TaMnFeSn in F-43m | r²SCAN | bulk modulus K 145 GPa
Ga₂N₂Ti₃V in No. 156 | MACE-MPA-0 (machine-learned potential) | bulk modulus K 147 GPa
Nb₆NiRu in No. 200 | r²SCAN | bulk modulus K 205 GPa
Co3Pd in P-6m2 | r²SCAN | bulk modulus K 207 GPa
ordered Sn₀.₂₅Ge₀.₇₅ in No. 115 | r2SCAN+rVV10 | bulk modulus K 63 GPa
FeNiSb₂Zr₂ in No. 122 | r²SCAN | bulk modulus K 141 GPa
CoPt₃Te₈ in No. 12 | r2SCAN+rVV10 | bulk modulus K 54 GPa
CK₂O₃ in No. 14 | r²SCAN | bulk modulus K 30 GPa
In₂Y₂Zn in No. 12 | r²SCAN | bulk modulus K 68 GPa
BiGaO₆S in No. 149 | r²SCAN | bulk modulus K 172 GPa
Y2Rh2Al3 in C2/m | r²SCAN | bulk modulus K 106 GPa
Ca₂Lu₂N₅Ta in No. 5 | r²SCAN | bulk modulus K 145 GPa
BaNaS₃Sb in No. 14 | r2SCAN+rVV10 | bulk modulus K 34 GPa
HfTiO4 in I41/amd | PBEsol | bulk modulus K 210 GPa; vs experiment: HfTiO4 (columbite-type (alpha-PbO2), disordered cations, Pbcn): bulk modulus 147 GPa (ceramic, 300 K, high-pressure x-ray diffraction)
Cu3FeRh4O9 in P-6m2 | r2SCAN+U | bulk modulus K 193 GPa
O₉V₄ in No. 12 | r2SCAN+U | bulk modulus K 55 GPa